DFT results

vdW-DF3-opt2 predicts that Mo3Se4Te2 in P3m1 (at 2 GPa) has a theoretical electronic band gap of 0.48 eV.

PBEsol+DMFT gives the Ti-Cu-Al compound Ti2CuAl3 in R-3m, No. 166 a theoretical electronic band gap of 0.00 eV.

HSE06 gives C17H16N2O3 in P-1, No. 2 a theoretical electronic band gap of 1.99 eV.

r2SCAN predicts that ordered Mn8Sn0.5Ge0.5 in C2/m, No. 12 (+3.6% uniaxial strain along [010], other dimensions held) has a theoretical electronic band gap of 0.00 eV.

r2SCAN gives BaPtGe2Si in I4mm a theoretical electronic band gap of 0.00 eV.

r2SCAN gives CoFeNb2Te4 (cobalt iron niobium telluride) in P3m1, No. 156 a theoretical electronic band gap of 0.16 eV.

PBEsol gives WPt2S6 in C2/m a theoretical electronic band gap of 0.00 eV.

SCAN predicts that orthorhombic SiS2 in Ibam has a theoretical electronic band gap of 3.23 eV.

HSE06 gives SrCaPd2CuGe3 in P1, No. 1 (-1% uniaxial strain along [001]) a theoretical electronic band gap of 0.00 eV.

HSE06 gives CaGeTe2 in Fd-3m, No. 227 a theoretical electronic band gap of 2.28 eV.

HSE06 gives CaCu6Si2 (calcium copper silicide) in P4/mmm, No. 123 a theoretical electronic band gap of 0.00 eV.

r2SCAN predicts that Lu4Te3SeS3 in C2, No. 5 has a theoretical electronic band gap of 1.61 eV.

HSE06 gives Cs6Fe2O5 in C2/m a theoretical electronic band gap of 2.84 eV.

r2SCAN gives LiAc2BiO6 in P21/c a theoretical electronic band gap of 2.68 eV.

HSE06 gives Ba2GeSbAs in P21/m a theoretical electronic band gap of 0.00 eV.

DD-RSH-CAM with spin-orbit coupling gives Li2Ba2O3 (lithium barium oxide) in I4/mmm, No. 139 a theoretical electronic band gap of 4.77 eV.

HSE06 predicts that PtAgCu in P3m1 has a theoretical electronic band gap of 0.00 eV.

B3PW91 gives Sr2PbS3 (strontium lead sulfide) in C2/c, No. 15 a theoretical electronic band gap of 3.66 eV.

HSE06 gives HgSbP in P3m1, No. 156 a theoretical electronic band gap of 0.00 eV.

HSE06 gives the (010) surface of M-type GdTaO4 in C2/c (5.5 Å film) a theoretical electronic band gap of 5.66 eV.

r2SCAN gives the Ba-Mg-Cu-Zn compound Ba2Mg6CuZn in Fm-3m, No. 225 a theoretical electronic band gap of 0.00 eV.

HSE06 predicts that half-Heusler NbIrGe in F-43m, No. 216 (+1.5% uniaxial strain along [111]) has a theoretical electronic band gap of 1.28 eV.

LDA gives Mg2HgS2Te in I-4m2 a theoretical electronic band gap of 0.92 eV.

r²SCAN+U predicts that LiMnPO4 in Cmcm has a theoretical electronic band gap of 4.36 eV.

As measured, unstrained CuInTe2 (I-42d) has a band gap of 0.96 eV. revM06 predicts that chalcopyrite copper indium ditelluride (-0.5% biaxial strain in the (110) plane) has a theoretical electronic band gap of 2.51 eV.

r2SCAN predicts that KLi2InF6 (potassium lithium indium fluoride) in R-3, No. 148 has a theoretical electronic band gap of 6.45 eV.

HSE06 predicts that La2Ni4InSb3 (lanthanum nickel indium antimonide) in P-4m2, No. 115 has a theoretical electronic band gap of 0.00 eV.

r2SCAN predicts that the Ba-Mg-In compound Ba5Mg4In4 in I4/m, No. 87 has a theoretical electronic band gap of 0.00 eV.

HSE06+D3(BJ) predicts that Nb2Pt2S7Te in Pm, No. 6 has a theoretical electronic band gap of 0.70 eV.

HSE06 predicts that RbSc5S8 in C2/m has a theoretical electronic band gap of 2.53 eV.

Measurements on CdS (F-43m) find a band gap of 2.42 eV (sphalerite, 298 K). LDA (VWN) gives zinc blende cadmium monosulfide in F-43m, No. 216 a theoretical electronic band gap of 0.81 eV.

HSE06 predicts that Hf2ZrPd2Cu2As4 in Pm, No. 6 has a theoretical electronic band gap of 0.00 eV.